First-principles data

With rev-vdW-DF2, we obtain for GaInTeS (#8) (Cm configuration, 50% heteroatomic pairs) a formation energy from the elements of -0.39 eV per atom.
With rev-vdW-DF2, we obtain for Sn₂VSSe₅ (#156) a formation energy from the elements of -0.43 eV per atom.
With r²SCAN, we obtain for Fe6CoGe (Fm-3m) a formation energy from the elements of 0.01 eV per atom.
With r²SCAN, we obtain for Sc₆GeSe₂S₃ (#12) a formation energy from the elements of -1.85 eV per atom.
Calculations on Na₆O₂ClBr (#65) with WC (remark: doubtful: it includes the strain energy of another functional's geometry) yield a formation energy from the elements of -1.55 eV per atom.
Calculations on Ca3Be3Te2O12 (Ia-3d) with r²SCAN yield a formation energy from the elements of -2.44 eV per atom.
Calculations on Sr₂SI₂ (#166) with rVV10 yield a formation energy from the elements of -2.15 eV per atom.
With r2SCAN+U+rVV10, we obtain for VSe₂F₅ (#2) a formation energy from the elements of -2.08 eV per atom.
With r2SCANh, we obtain for Cd₃LiRbS₄ (#8) a formation energy from the elements of -1.07 eV per atom.
With GGA-PBEsol, we obtain for Co5Fe (Cmmm) a formation energy from the elements of 0.02 eV per atom.
Calculations on Pd₄Te₃SeBr₈ (#8) with LDA (remark: doubtful: it includes the strain energy of another functional's geometry) yield a formation energy from the elements of -0.61 eV per atom.
Calculations on Cd₂KCsAsP (#12) with PET-MAD-S 1.6 (machine-learned potential) yield a formation energy from the elements of -0.51 eV per atom.
With LDA, we obtain for GaMnPdBa (#160) (remark: doubtful: it includes the strain energy of another functional's geometry) a formation energy from the elements of -0.13 eV per atom.
Calculations on V₈TaSn₂GdO₂₈ (#2) with r2SCANh yield a formation energy from the elements of -2.56 eV per atom.
With r²SCAN, we obtain for ordered PtGe₀.₅Si₀.₅ (#11) a formation energy from the elements of -0.58 eV per atom.
With r2SCAN+rVV10, we obtain for Na2TlPuCl8 (P2/m) a formation energy from the elements of -1.83 eV per atom.
With BEEF-vdW, we obtain for Cu₄Ti₃ (#139) a formation energy from the elements of -0.11 eV per atom. Experiment gives it a formation enthalpy of -68 kJ/mol (calorimetry).
With revTPSS, we obtain for InSc₂YN₄ (#65) a formation energy from the elements of -1.34 eV per atom.
With r2SCAN+rVV10, we obtain for Al₃Ga₂CuY₃ (#189) a formation energy from the elements of -0.69 eV per atom.
With r²SCAN, we obtain for Sn₃AgLa₂ (#69) a formation energy from the elements of -0.68 eV per atom.
Calculations on Sn₂NaYS₄ (#10) with GGA-PBEsol yield a formation energy from the elements of -1.10 eV per atom.
Calculations on Li2YbSnO4 (Imm2) with r²SCAN yield a formation energy from the elements of -2.27 eV per atom.
Calculations on Ag₃Ti₂ (#63) with r²SCAN yield a formation energy from the elements of 0.02 eV per atom.
With r²SCAN, we obtain for TiZr₂MnS₆ (#146) a formation energy from the elements of -1.56 eV per atom.